[Vashishta (force field)] zinc-blende InP (F-43m, no. 216), +2% uniaxial deformation along [111]: volume per atom = 25.5 A^3/atom; vs lab value: unstrained InP (F-43m): volume = 25.27 Å³/atom (diffraction)
[r²SCAN+rVV10] Li7Ag5S6 (C2, no. 5): mass density = 4.24 g cm⁻³, decomposition energy (negative if stable) = 32 meV atom⁻¹, atomization energy per atom = 3.43 eV per atom